DFT results

r2SCAN shifted to the HSE06 gap run on tetragonal SrLa2Cu2O6 (I4/mmm, no. 139) finished: long-wavelength refractive index = 2.29, ε_∞ = 5.25, n(589 nm) = 2.45, Δn (long-wavelength limit) = 0.339, optical birefringence at 589 nm = 0.496, Abbe value = 8.6
r2SCAN+rVV10 shifted to the HSE06 gap run on rhombohedral Tb7FeI12 (R-3, no. 148) finished: long-wavelength refractive index = 2.79, ε_∞ = 7.80, n(589 nm) = 2.60, Δn (long-wavelength limit) = 0.274, optical birefringence at 589 nm = 0.283, direct absorption onset at α = 1 μm⁻¹ = 0.59 eV
r2SCAN+rVV10 shifted to the HSE06 gap run on tetragonal TiSnO3 (I4/m, no. 87) finished: long-wavelength refractive index = 2.36, ε_∞ = 5.56, n(589 nm) = 2.52, Δn (long-wavelength limit) = 0.060, optical birefringence at 589 nm = 0.035, direct absorption onset at α = 1 μm⁻¹ = 2.95 eV
r2SCAN shifted to the HSE06 gap run on cubic Ra2ScNpO6 (Fm-3m, no. 225) finished: long-wavelength refractive index = 2.04, ε_∞ = 4.15, n(589 nm) = 2.08, Abbe value = 32, direct absorption onset at α = 1 μm⁻¹ = 3.40 eV, calculated absorption edge offset above E_g = 0.42 eV
r2SCAN+rVV10 shifted to the HSE06 gap run on monoclinic AgPdCl3 (C2/m, no. 12) finished: long-wavelength refractive index = 2.24, ε_∞ = 5.02, n(589 nm) = 2.53, Δn (long-wavelength limit) = 0.520, optical birefringence at 589 nm = 0.843, direct absorption onset at α = 1 μm⁻¹ = 2.19 eV
r2SCAN+rVV10 shifted to the HSE06 gap run on triclinic NiPS4 (P-1, no. 2) finished: long-wavelength refractive index = 2.60, ε_∞ = 6.75, Δn (long-wavelength limit) = 0.873, optical birefringence at 589 nm = 0.262, direct absorption onset at α = 1 μm⁻¹ = 1.64 eV, calculated absorption edge offset above E_g = 0.03 eV
r2SCAN+U shifted to the HSE06 gap run on V2(SO4)3 (C2/c) finished: long-wavelength refractive index = 1.78, ε_∞ = 3.17, n(589 nm) = 1.82, Δn (long-wavelength limit) = 0.071, optical birefringence at 589 nm = 0.086, Abbe value = 21
r2SCAN+rVV10 shifted to the HSE06 gap run on triclinic C8H16Cl2N2OPtS (P-1, no. 2) finished: long-wavelength refractive index = 1.76, ε_∞ = 3.10, n(589 nm) = 1.79, Δn (long-wavelength limit) = 0.201, optical birefringence at 589 nm = 0.219, Abbe value = 36
r2SCAN+rVV10 shifted to the HSE06 gap run on monoclinic In2NbCl4F2 (C2/m, no. 12) finished: long-wavelength refractive index = 2.06, ε_∞ = 4.23, n(589 nm) = 2.15, Δn (long-wavelength limit) = 0.175, optical birefringence at 589 nm = 0.231, direct absorption onset at α = 1 μm⁻¹ = 2.34 eV
r2SCAN+U shifted to the HSE06 gap run on triclinic K2FeMo2O8·2H2O (P-1, no. 2) finished: long-wavelength refractive index = 1.83, ε_∞ = 3.36, n(589 nm) = 1.88, Δn (long-wavelength limit) = 0.072, optical birefringence at 589 nm = 0.097, Abbe value = 21
r2SCAN+U shifted to the HSE06 gap run on monoclinic Li2Mn(AsO4)(CO3) (P2_1/m, no. 11) finished: long-wavelength refractive index = 1.73, ε_∞ = 3.01, n(589 nm) = 1.78, Δn (long-wavelength limit) = 0.161, optical birefringence at 589 nm = 0.192, Abbe value = 18
r2SCAN shifted to the HSE06 gap run on monoclinic BaCaAgF7 (P2_1/c, no. 14) finished: long-wavelength refractive index = 1.70, ε_∞ = 2.89, n(589 nm) = 1.77, Δn (long-wavelength limit) = 0.056, optical birefringence at 589 nm = 0.076, Abbe value = 9.6
r2SCAN+rVV10 shifted to the HSE06 gap run on AgC4NH3I (P-1) finished: long-wavelength refractive index = 2.02, ε_∞ = 4.08, n(589 nm) = 2.11, Δn (long-wavelength limit) = 0.275, optical birefringence at 589 nm = 0.307, Abbe value = 13
r2SCAN+rVV10 shifted to the HSE06 gap run on orthorhombic TlCdBrCl2 (Cmcm, no. 63) finished: long-wavelength refractive index = 2.00, ε_∞ = 4.00, n(589 nm) = 2.06, Δn (long-wavelength limit) = 0.045, optical birefringence at 589 nm = 0.049, Abbe value = 21
r2SCAN shifted to the HSE06 gap run on tetragonal ordered PbZr0.5Ti0.5O3 (P4mm, no. 99) finished: long-wavelength refractive index = 2.33, ε_∞ = 5.44, n(589 nm) = 2.41, Δn (long-wavelength limit) = 0.006, optical birefringence at 589 nm = 0.002, Abbe value = 23; vs experimental value: PbZr0.5Ti0.5O3 (alloy, P4mm): refractive index 2.54 (film, ellipsometry at 633 nm); PbZr0.5Ti0.5O3 (perovskite, P4mm): electronic permittivity 5.64 (film, spectroscopic ellipsometry)
r2SCAN+rVV10 shifted to the HSE06 gap run on orthorhombic LiSrBi (Pnma, no. 62) finished: long-wavelength refractive index = 3.15, ε_∞ = 9.94, n(589 nm) = 4.07, Δn (long-wavelength limit) = 0.055, optical birefringence at 589 nm = 0.291, direct absorption onset at α = 1 μm⁻¹ = 1.50 eV